First-principles data

Calculations on EuB6 [Pm-3m] with DFT (PBE) yield a maximum local magnetic moment of 6.66 Bohr magnetons, a volume magnetization μ_0M of 0.00 T, a modulus of the electron spin polarization P(E_F) of 0.0 % and an energetic preference for ferromagnetism over the lowest-lying alternative ordering of -1 meV per magnetic atom. Experiment gives it a saturation magnetisation of 1.1 T (low temperature).

With r2SCAN meta-GGA, we obtain for NaCr₂O₃ [P3̄m1] a maximum local magnetic moment of 2.71 Bohr magnetons and a volume magnetization μ_0M of 0.00 T.

With r2SCAN meta-GGA, we obtain for LiMnH₂ [P4/mmm] a maximum local magnetic moment of 2.92 Bohr magnetons, a volume magnetization μ_0M of 0.00 T, a modulus of the electron spin polarization P(E_F) of 0.0 % and an energetic preference for ferromagnetism over the lowest-lying alternative ordering of -74 meV per magnetic atom.

With r2SCAN meta-GGA, we obtain for Rb₂Co₃Pd₁₄ [R3̄m] a maximum local magnetic moment of 2.38 Bohr magnetons, a volume magnetization μ_0M of 0.36 T, a modulus of the electron spin polarization P(E_F) of 55 % and an energetic preference for ferromagnetism over the lowest-lying alternative ordering of 57 meV per magnetic atom.

Calculations on NaMnWBr₆ [P312] with r2SCAN+U yield a maximum local magnetic moment of 4.58 Bohr magnetons, a volume magnetization μ_0M of 0.00 T and an energetic preference for ferromagnetism over the lowest-lying alternative ordering of -1 meV per magnetic atom.

Calculations on GdBi₂O₄F [I4̄m2] with r2SCAN meta-GGA yield a maximum local magnetic moment of 6.88 Bohr magnetons, a volume magnetization μ_0M of 0.00 T and an energetic preference for ferromagnetism over the lowest-lying alternative ordering of -1 meV per magnetic atom.

With r2SCAN+U, we obtain for NiTiWO₆ [P312] a maximum local magnetic moment of 1.74 Bohr magnetons, a volume magnetization μ_0M of 0.00 T and an energetic preference for ferromagnetism over the lowest-lying alternative ordering of -4 meV per magnetic atom.

With r2SCAN meta-GGA, we obtain for ReMnAl₄ [P4/mmm] a maximum local magnetic moment of 3.14 Bohr magnetons, a volume magnetization μ_0M of 0.42 T, a modulus of the electron spin polarization P(E_F) of 60 % and an energetic preference for ferromagnetism over the lowest-lying alternative ordering of 39 meV per magnetic atom.

Calculations on NaMnCrF6 [P-31c] with DFT (PBE) yield a maximum local magnetic moment of 4.21 Bohr magnetons, a volume magnetization μ_0M of 0.82 T and an energetic preference for ferromagnetism over the lowest-lying alternative ordering of 2 meV per magnetic atom. As measured, NaMnCrF6 (phase not stated) has a saturation moment per atom of 0.67 μB (4.2 K).

Calculations on NiZr₃S₆ [R3̄] with r2SCAN meta-GGA yield a maximum local magnetic moment of 0.84 Bohr magnetons, a volume magnetization μ_0M of 0.00 T, a modulus of the electron spin polarization P(E_F) of 0.0 % and an energetic preference for ferromagnetism over the lowest-lying alternative ordering of -13 meV per magnetic atom.

With r2SCAN meta-GGA, we obtain for B2 ZrCo [Pm-3m] a maximum local magnetic moment of 1.50 Bohr magnetons, a volume magnetization μ_0M of 0.35 T, a modulus of the electron spin polarization P(E_F) of 56 % and an energetic preference for ferromagnetism over the lowest-lying alternative ordering of 17 meV per magnetic atom.

Calculations on Sr₂MnWO₆ [I4/m] with r2SCAN+U yield a maximum local magnetic moment of 4.20 Bohr magnetons, a volume magnetization μ_0M of 0.00 T and an energetic preference for ferromagnetism over the lowest-lying alternative ordering of -8 meV per magnetic atom. Measurements on Sr2MnWO6 (P21/c) find an ordered moment of 4.54 μB (for Mn, 2.4 K, neutron powder diffraction).

Calculations on ThMnAsN [P4/nmm] with r2SCAN+rVV10 yield a maximum local magnetic moment of 3.86 Bohr magnetons, a volume magnetization μ_0M of 0.00 T and an energetic preference for ferromagnetism over the lowest-lying alternative ordering of -480 meV per magnetic atom.

With r2SCAN meta-GGA, we obtain for Fe₈Ga₂C [Cmmm] (remark: the magnetic order is undecided) a maximum local magnetic moment of 2.79 Bohr magnetons, a volume magnetization μ_0M of 0.94 T, a modulus of the electron spin polarization P(E_F) of 6 % and an energetic preference for ferromagnetism over the lowest-lying alternative ordering of -9 meV per magnetic atom.

Calculations on orthorhombic SrFe₂As₂ [Fmmm] with DFT (PBE) yield a maximum local magnetic moment of 1.86 Bohr magnetons, a volume magnetization μ_0M of 0.00 T, a modulus of the electron spin polarization P(E_F) of 0.0 % and an energetic preference for ferromagnetism over the lowest-lying alternative ordering of -63 meV per magnetic atom. When it is measured, the ordered moment is 0.94 μB (orthorhombic (low temperature), single crystal, for Fe, neutron diffraction).

Calculations on CoRh₂O₄ [Fd3̄m] with r2SCAN meta-GGA yield a maximum local magnetic moment of 2.38 Bohr magnetons, a volume magnetization μ_0M of 0.00 T and an energetic preference for ferromagnetism over the lowest-lying alternative ordering of -10 meV per magnetic atom. Experiment gives it an ordered moment of 3.11 μB (cubic spinel, for Co, 4 K, neutron powder diffraction).

With DFT (PBE), we obtain for TiIrSn [F-43m] a maximum local magnetic moment of 0.19 Bohr magnetons, a volume magnetization μ_0M of 0.07 T, a modulus of the electron spin polarization P(E_F) of 8 % and an energetic preference for ferromagnetism over the lowest-lying alternative ordering of 0.5 meV per magnetic atom.

With HSE06 hybrid DFT, we obtain for Na₂HgMoF₄ [I4/mmm] a maximum local magnetic moment of 1.91 Bohr magnetons and a volume magnetization μ_0M of 0.00 T.

With r2SCAN meta-GGA, we obtain for Mn9Pd10Pb [P4/m] a maximum local magnetic moment of 4.17 Bohr magnetons, a volume magnetization μ_0M of 0.18 T, a modulus of the electron spin polarization P(E_F) of 36 % and an energetic preference for ferromagnetism over the lowest-lying alternative ordering of -105 meV per magnetic atom.

Calculations on Ta₂HSe₄ [R3m] with r2SCAN meta-GGA (remark: the magnetic order is undecided) yield a maximum local magnetic moment of 0.38 Bohr magnetons, a volume magnetization μ_0M of 0.06 T, a modulus of the electron spin polarization P(E_F) of 39 % and an energetic preference for ferromagnetism over the lowest-lying alternative ordering of 0.0 meV per magnetic atom.

Calculations on CrTiTaO₆ [P4₂nm] with r2SCAN+U yield a maximum local magnetic moment of 2.43 Bohr magnetons, a volume magnetization μ_0M of 0.00 T and an energetic preference for ferromagnetism over the lowest-lying alternative ordering of -3 meV per magnetic atom.

Calculations on La₄GdS₄Cl [C2/m] with r2SCAN meta-GGA yield a maximum local magnetic moment of 7.01 Bohr magnetons, a volume magnetization μ_0M of 0.00 T, a modulus of the electron spin polarization P(E_F) of 0.0 % and an energetic preference for ferromagnetism over the lowest-lying alternative ordering of -1 meV per magnetic atom.

With r2SCAN+rVV10, we obtain for CrVO(PO4) [C2/c] a maximum local magnetic moment of 2.30 Bohr magnetons, a volume magnetization μ_0M of 0.00 T and an energetic preference for ferromagnetism over the lowest-lying alternative ordering of -224 meV per magnetic atom.

With r2SCAN+rVV10, we obtain for Cs₄Fe₄O₉ [P3̄] a maximum local magnetic moment of 3.44 Bohr magnetons, a volume magnetization μ_0M of 0.00 T and an energetic preference for ferromagnetism over the lowest-lying alternative ordering of -411 meV per magnetic atom.